[r²SCAN+SOC] AuCu2GeTe4 (I-42m), neutral Cu vacancy, 32-atom cell: density of states within about 0.4 eV of the Fermi energy = 0.477 states/eV per atom
[DFT (r2SCAN)] LaOs2Si2 (I4/mmm, no. 139): maximum phonon energy = 51 meV
[DFT (r2SCAN)] half-Heusler ZrIrSb: energy spacing of the two uppermost valence bands = 0.00 eV
[r²SCAN with HSE06 band edges] crystalline Ru/amorphous HfSiO4, with 2 O/nm² at the interface (remark: a learned potential made the glass; doubtful): barrier height ΦBp = 3.523 eV
[DFT (r2SCAN)] Fe2CoPdPt4 (P4mm, no. 99) (remark: metallic, and in good metals electrons carry most of the heat): K/G = 2.58, speed of sound (longitudinal) = 4.63 km s⁻¹, transverse wave speed cT = 2.34 km s⁻¹, average sound velocity = 2.63 km s⁻¹, Debye temperature TD = 324 K, minimum lattice thermal conductivity = 0.89 W/m-K
[DFT (r2SCAN)] Li2ZnSnO4 (Pc): 2p-projected electron count per O site in the occupied bands = 5.2, mean energy of the filled oxygen 2p states measured from the valence band edge = -1.86 eV
[DFT-PBEsol] zinc-blende cadmium telluride (F-43m, no. 216), at 4 GPa: average volume per atom = 32 Å³/atom [experiment: CdTe (F-43m) at ambient pressure: volume = 34.01 Å³/atom (diffraction)]
[r²SCAN with HSE06 band edges] lapieite (CuNiSbS3), F substituting for S, site 4a: 0.21 0.13 0.91: (+1/0) level relative to the valence band maximum = 0.73 eV, (+1/0) level's depth below the conduction band minimum = 0.69 eV, (0/-1) level relative to the valence band maximum = 1.19 eV, (0/-1) level's depth below the conduction band minimum = 0.23 eV
[r²SCAN+U shifted to the HSE06 gap] CaV(PO4)2 (C2/m, no. 12): static refractive index n(0) = 1.85, ε∞ = 3.41, real refractive index (589 nm) = 1.90, Δn(λ → ∞) = 0.154, double refraction for 589 nm light = 0.180, Abbe number Vd = 20
[r²SCAN+rVV10] scandium bromide (ScBr3) (R-3, no. 148): EFG Vzz (Sc) = -0.064 ×10²¹ V/m², EFG asymmetry (Sc) = 0.00, magnitude of CQ(Sc) = 0.342 MHz, Sc NQR frequency ν_NQR (highest line) = 0.073 MHz, EFG Vzz (Br) = -12.7 ×10²¹ V/m², EFG asymmetry (Br) = 0.19
[r²SCAN+rVV10] AgInTeSe (Cc), (010) surface, ending in InTeSe over Ag: direction-averaged surface stress (tensile positive) = 0.6 N/m
[DFT (r2SCAN)] nickel monophosphide (NiP) (Cmc2_1, no. 36): partial DOS of Ni 3d states at EF per eV and Ni atom = 0.42, partial DOS of P 3p states at EF per eV and P atom = 0.23
[r²SCAN+rVV10] MgScSbO5 (Cc, no. 9): magnetic moment per atom = 0.0 μB per atom
[r²SCAN+rVV10] orthorhombic ZrGe2(010)/orthorhombic BaCO3(101): shortest interatomic distance across the interface = 2.28 Å, interface dipole potential step ΔV = 2.21 eV
[r²SCAN shifted to the HSE06 gap] lanthanum magnesium hexaaluminate (LaMgAl11O19) (P6_3mc, no. 186): energy at which direct absorption first reaches 1 per micrometre = 7.01 eV, calculated absorption edge offset above Eg = 0.14 eV, energy at which direct absorption first reaches 10 per micrometre = 7.20 eV, direct-transition absorption coefficient α(589 nm) = 0.00 per μm, ideal solar cell efficiency for a 0.5 μm thick absorber with direct absorption only = 0.0 %
[DFT (r2SCAN)] monoclinic strontium chromate, neutral Cr vacancy, chromium-rich environment: change in total magnetic moment = 0.0 μ_B
[r²SCAN+D3(BJ)] Sr4AgAs (P2/m), on the lattice of Ba4AgAs: minimum optical phonon frequency ω_min at the Γ point (imaginary modes negative) = 40.05 cm-1
[hybrid DFT (HSE06)] Ca2La2MgTi3O12 (P1): calculated band-gap energy = 4.0 eV
[DFT (r2SCAN)] Y2Sc2CSb2 (I4/mmm, no. 139): mean net atomic charge of Y from Bader analysis = 1.63 e, mean net atomic charge of Sc from Bader analysis = 1.54 e, mean net atomic charge of C from Bader analysis = -2.26 e, mean net atomic charge of Sb from Bader analysis = -2.04 e
[sX-LDA] BaLiBi (P6_3/mmc, no. 194): calculated min. direct gap = 0.770 eV
[PET-MAD-S 1.6 (machine-learned potential)] Ca2RuIrGaSi (Pmm2, no. 25), strained +2.25% in shear between [010] and [100]: minimum optical phonon frequency ω_min at the Γ point (imaginary modes negative) = 123.8 cm-1
[r²SCAN+rVV10] hexagonal MoS2(0001)/cubic SrTiO3(100): work of interfacial separation = 0.491 J/m^2, shortest interatomic distance across the interface = 2.83 Å, interface dipole potential step ΔV = -0.170 eV
[r²SCAN+U] Fe6Ti4O15 (P-1, no. 2): formation enthalpy = -2.4 eV atom⁻¹
[hybrid DFT (HSE06)] MnFe2Sb2(PO4)6 (R-3, no. 148): calculated band-gap energy = 4.0 eV
[DFT-PBEsol] NbCoGa2 (P4/mmm, no. 123), -1% axial strain in the [100] direction: density of states within about 0.2 eV of the Fermi energy = 0.528 states/eV per atom, mean Fermi speed = 3.963 10⁵ m/s, spin polarization near the Fermi level = 17.82 %, largest atomic spin magnetic moment = 0.338 μ_B, strain energy = 0.757 meV/atom, uniaxial normal stress (compression negative) = -1.704 GPa
[phonons alone in r²SCAN, at 300 K] Co3Ge2Si (P-6, no. 174), spin-orbit: if heavy: phonon-limited electrical resistivity at 300 K = 7.12 μΩ-cm, electron λ_mfp (300 K, r2SCAN, any SOC correction applied) = 15.9 nm
[DFT (LDA)] CsNa2BN2 (I4/mmm, no. 139) (remark: without LO-TO splitting): highest Γ-point phonon frequency = 1690 cm-1
[r²SCAN+rVV10 with HSE06 band edges] 1L-MoTe2/1L-PbBi2Te4 (remark: unreliable, as it has next to no gap; this method failed a lab check: barrier for holes): valence band offset of PbBi2Te4 with respect to MoTe2 = -0.414 eV
[DFT (r2SCAN)] TaRuGe (Ima2, no. 46): partial DOS of Ta 5d states at EF per eV and Ta atom = 0.69, partial DOS of Ru 4d states at EF per eV and Ru atom = 0.63, partial DOS of Ge 4s states at EF per eV and Ge atom = 0.015, partial DOS of Ge 4p states at EF per eV and Ge atom = 0.12
[r²SCAN+U] KFePtO4 (P-1) (remark: without scattering by spins): κL along a at 300 K (BTE, r2SCAN+U) = 9.79 W/m-K, κ_lat,b (300 K, BTE, r²SCAN+U) = 7.57 W/m-K, r²SCAN+U Boltzmann transport lattice thermal conductivity κ_lat along [001] at 300 K = 2.82 W/m-K, r2SCAN+U Boltzmann-transport lattice thermal conductivity κl along the highest-κ direction at 300 K = 9.81 W/m-K, orientation-averaged κph at 300 K with all elements monoisotopic (Boltzmann transport, r2SCAN with a Hubbard U correction) = 6.60 W/m-K
[DFT (r2SCAN)] SrEu2UO6 (P21/c): m(Eu) = 6.36 μ_B, m(U) = 0.82 μ_B
[DFT (r2SCAN)] ScNb2O6 (P2_1/c, no. 14): average volume per atom = 12 Å³/atom